First-principles data

## hexagonal GaMnPt (P6_3/mmc)
LAK results
magnetization M: 1.37 μ_B/atom
measured: saturation moment per atom 0.8767 μB (Ni2In type, powder, 4 K, VSM magnetometry)

## CsIn4Se6Tl3 (C2/m)
HSE06+D3 results
HSE06 bulk modulus: 29 GPa
G_HSE06: 14 GPa
HSE06 Young's modulus: 36 GPa
average acoustic velocity: 1.64 km s⁻¹
minimum single-crystal shear modulus G_min: 4.9 GPa

## F-43m ZnS(100) on I-42d ZnGeP2(100), fit 2
r²SCAN+rVV10 results
d_min across the interface: 2.26 Å

## AgInSTe (Cc)
r²SCAN+SOC results
remark: The undoped crystal's own electrons and holes change the coefficient by 10 μV/K or more up to 10¹⁹ per cm³ at 900 K, and the second set's often at heavier doping and lower temperature too. Those values, of which some even have their sign reversed, hang on the gap, and on giving electrons and holes the same relaxation time. r2SCAN usually makes a gap too narrow. HSE06 gives these bands a gap of 1.09 eV
intrinsic electrical conductivity in the most conductive direction divided by the relaxation time at 600 K: 0.0079 ×10¹⁸ per Ω m s
intrinsic electrical conductivity in the most conductive direction divided by the relaxation time at 900 K: 0.12 ×10¹⁸ per Ω m s
undoped conductivity-to-relaxation-time ratio in the second most conductive principal direction at 600 K: 0.0067 ×10¹⁸ per Ω m s
undoped conductivity-to-relaxation-time ratio in the second most conductive principal direction at 900 K: 0.10 ×10¹⁸ per Ω m s
smallest eigenvalue of the σ/τ tensor at zero doping and 600 K: 0.0062 ×10¹⁸ per Ω m s
smallest eigenvalue of the σ/τ tensor at zero doping and 900 K: 0.097 ×10¹⁸ per Ω m s